| formula | space group | system | method | remark | result | expt. |
|---|---|---|---|---|---|---|
| Ca2CoNi3 | R-3m, rhombohedral | - | r2SCAN | - | ΔHf -0.05 eV per atom | - |
| Zr3InH | Pm-3m, cubic | - | anisotropic Eliashberg theory in PBEsol | - | Tc obtained by solving the anisotropic Eliashberg equations 2.9 K | - |
| TmAg2AsS4 | P2, monoclinic | - | r2SCAN | 4f levels left out | computed energy band gap 0.99 eV | - |
| Ba2H3PO3(HPO3)2 | P1, triclinic | spin polarization neglected | r2SCAN | - | D_calc 3.26 g/cc; energy of cohesion 4.76 eV per atom | - |
| KBeB2N3 | Cmcm, orthorhombic | temperature: 300, bands: hse06, carriers: holes, doping: 19 | strained cells' stresses (r2SCAN) | - | input longitudinal modulus for the AMSET calculation 162 GPa | - |
| Cs2LiMoCl6 | R-3, rhombohedral | u: 5.0, double counting: following, kelvin: 600 | PBEsol+DMFT at 600 K with U = 5 eV, paramagnetic | - | energy gap from paramagnetic DMFT 0.4 eV; maximum persistent local magnetic moment along one axis in the paramagnetic state (DMFT) 2.7 Bohr magnetons; maximum instantaneous local moment along a single axis (DMFT) 2.93 Bohr magnetons | - |
| LaBiO2Se | I4mm, tetragonal | - | r2SCAN | - | r2SCAN-calculated ε_inf 7.63 | - |
| ZB gallium(III) arsenide | - | - | PBE | - | V/N 23.7 Å3/atom | volume 22.59 Å³/atom (diffraction) |
| Ca6GaSiN2 | P4/mmm, tetragonal | - | r2SCAN | - | V/N 22.4 Å3/atom | - |
| CsNa2Sb | Pmmn, orthorhombic | - | r2SCAN+rVV10 | - | V/N 38.0 Å3/atom | - |
| CsSb(CO3)F2 | P21 | - | r2SCAN | - | ΔHf -2.01 eV per atom | - |
| lithium hydroxide (LiOH) | P4/nmm, tetragonal | ultrathin sheet, 2L | PBE+D3(BJ) | - | cleavage energy Ecl 0.46 J/m2 | - |